Simulation summary

Formula  Symmetry  Case  Theory  Remark  Result  lab value
Ag2Ga2Se3S  C2  mobile holes (h⁺)  HSE06 + spin-orbit coupling  -  600 K Seebeck coefficient when doped to 1e+18 carriers per cubic centimeter 608 uV/K; 600 K Seebeck coefficient when doped to 1e+19 carriers per cubic centimeter 413 uV/K; 600 K Seebeck coefficient when doped to 1e+20 carriers per cubic centimeter 238 uV/K; 600 K Seebeck coefficient when doped to 1e+21 carriers per cubic centimeter 116 uV/K  -
Ni-Pd-Cd-Ga compound Ni3PdCd2Ga2  P4/mmm  -  PBEsol  -  magnetic moment 0.0 μ_B/atom  -
Ag2Ga3Al6  R-3m  -  r²SCAN  -  reflectance at 450 nm 87 %; reflectance at 550 nm 89 %; reflectance at 633 nm 89 %; reflectance at 650 nm 89 %  -
barium palladium phosphide BaPd2P2  P4/mmm  (001) surface plane, terminated by a half-occupied layer of Ba, with P beneath  r²SCAN  -  out-of-plane displacement of outer barium atoms (positive away from the slab centre) -0.50 Å  -
tantalum gallium boride Ta3GaB2  P63/mmc  -  r²SCAN  -  absorptive part ε_2 of the interband dielectric function averaged from 800 to 2500 nm 29  -
Cr(110) on PbF2(110) (fluorite structure)  -  -  r2SCAN+rVV10  this method failed a lab check: a work of adhesion's change between two substrates  work of separation W_sep 1.49 J/m2; work of adhesion (capped at twice the metal surface energy) 1.49 J/m2; contact angle (CA) 122 degrees  -
K3YSb2O6  P-3m1  -  r²SCAN  -  B_0 45 GPa  -
Mg-Pt-Ga compound Mg4Pt5Ga  P4/mmm  -  r²SCAN  -  bare plasma frequency ω_pl 5.94 eV; Fermi-surface rms average of v_F 8.38 ×10⁵ m/s; ρ·λ 13.9 ×10⁻¹⁶ Ω m²; lowest Drude plasma frequency 5.84 eV; largest principal plasma frequency 5.98 eV; ρλ product along the best axis 13.2 ×10⁻¹⁶ Ω m²  -
B2PSb  P-4m2  under +2.25% shear between [110] and [001]  PBEsol  -  lowest Γ-point phonon frequency excluding acoustic modes (imaginary reported as negative) 203.1 cm-1; directionally averaged lattice thermal conductivity κ_L at 300 K 183.4 W m-1 K-1; 300 K lattice thermal conductivity (LTC) transverse to the c axis 208.0 W m-1 K-1; κ_L along the c axis at 300 K 134.2 W m-1 K-1; average lattice thermal conductivity of the isotopically pure crystal at 300 K 237.1 W m-1 K-1  -
strontium magnesium titanium nitride SrMg3TiN4  I41/a  missing magnesium atom, Wyckoff position 16f (0.02, 0.41, 0.56)  r2SCAN with HSE06 band edges  -  ZPL of the conduction-band-to-defect transition (initial charge state -1) 2.51 eV; reorganisation energy λ for electron capture by a centre of charge -1 0.36 eV; mean energy of the phonons coupled to electron capture by a center of charge -1 60 meV; Huang–Rhys factor (lower bound) for electron capture in the -1 charge state 5.9; classical activation energy for non-radiative electron capture by a centre of charge -1 3.23 eV; peak emission energy E_em for electron capture at charge -1 (if radiative) 2.15 eV  -
hexagonal Sb2Te  -  -  r2SCAN+rVV10  without LO-TO splitting  highest optical phonon frequency at Γ 175 cm-1  Sb2Te (P-3m1): highest zone-centre phonon 162 cm⁻¹ (film, Raman at room temperature)
film of monoclinic Bi2In4S9(101) on orthorhombic tantalum(V) nitride (001)  -  -  r2SCAN+rVV10 with HSE06 band edges  -  valence-band edge of the film above that of the substrate -0.51 eV  -
Y-Ni-Sn compound Y12Ni6Sn  Im-3  -  r²SCAN  -  zz component of the Sn electric-field-gradient tensor in its principal axis system 0.00 ×10²¹ V/m²  -
Cu2MnBr4  I-42m  -  r2SCAN+U+rVV10  -  electron mass m* in the basal (ab) plane 0.27 m₀; c-axis electron effective mass 0.28 m₀  -
Sc3RhGa2AlGe2  Amm2  -  r²SCAN  -  DOS at the Fermi level 0.28 per eV per atom  -
KNaSmTaO5  P4/nmm  missing sodium atom  HSE06  4f levels left out  (3+/2+) defect level above the top of the valence band 0.29 eV; (3+/2+) defect level below the bottom of the conduction band 4.78 eV  -
strontium copper fluoride SrCuF4  I4/mcm  -  r²SCAN  -  B_0 74 GPa  -
CaSe4Br6  P-1  -  r2SCAN+rVV10 shifted to the HSE06 gap  -  static index of refraction (electronic only) 2.65; high-frequency dielectric constant 7.00; refractive index at a wavelength of 589 nm 3.08; long-wavelength birefringence 0.314; birefringence Δn at 589 nm 0.473; lowest photon energy with direct absorption coefficient α_dir ≥ 1 μm⁻¹ 2.48 eV  -
Al6NP4As  P3m1  at 6 GPa  MS1  -  mean atomic volume 18 Å³/atom  -
La5Ge3F  I4/mcm  -  r²SCAN  -  zz component of the F electric-field-gradient tensor in its principal axis system 0.52 ×10²¹ V/m²; asymmetry parameter of the electric field gradient at F 0.00  -
Li-Eu-Bi compound LiEuBi  P63/mmc  -  PBEsol  -  mean atomic volume 26 Å³/atom  -
AlBP2  Pmn21  +1.6% uniaxial strain along [001]  TASK  -  calculated smallest direct gap 1.275 eV  -
Mo-Ru-Cu compound Mo2RuCu  P4mm  (110) surface plane, d_slab = 6.7 Å  PBEsol  -  work function φ 5.1 eV  -
bismuth magnesium vanadium oxide BiMg30VO32  P4/mmm  -  r2SCAN+U  -  O 2p orbital occupancy per atom 5.5; DOS-weighted average of E − E_VBM over occupied O 2p states -6.84 eV  -
MgHfPt2Bi2  Fdd2  -  HISS  -  calculated occupied-unoccupied gap 0.176 eV  -
Pb2MgN6C6O6  R-3  on the lattice of Ba2MgN6C6O6  PBEsol  without LO-TO splitting  highest optical phonon frequency at Γ 1507 cm-1  -
SmYS2Br2  Pmm2  -  r2SCAN+rVV10  -  hole mass along the b-axis 0.22 m₀; m*_h,a 1.1 m₀  -
In2Al2STe3  P3m1  +1% biaxial strain in the (0001) plane  PBEsol+D3(BJ)  -  calculated smallest direct gap 0.422 eV  -
Y12Cu5In  Immm  -  r²SCAN  -  bare intraband plasma frequency ħω_p 1.55 eV; minimum unscreened plasma energy over polarizations 1.28 eV; first (lowest) plasmon energy 12.35 eV; localized surface plasmon resonance quality factor −ε_1/ε_2 at 633 nm 0.40; opaque-surface solar absorptance α_sol 42 %; daylight transmission at 10 nm thickness 32 %  -
silver titanium fluoride Ag3TiF8  C222  -  r²SCAN  -  Weiss constant θ 120 K  -
Mg-Cu-Ga compound Mg5CuGa4  P4/mmm  -  r²SCAN  -  average volume of magnesium atoms by Bader partitioning 6.4 Å^3; average volume of copper atoms by Bader partitioning 25.9 Å^3; average volume of gallium atoms by Bader partitioning 30.2 Å^3  -
strontium europium zirconium oxide Sr3EuZr4O12  Pm  -  r²SCAN  -  energy above hull (E_hull) 1 meV atom⁻¹; crystal binding energy relative to isolated atoms 6.81 eV atom⁻¹; mass per unit volume 5.83 g/cm^3  -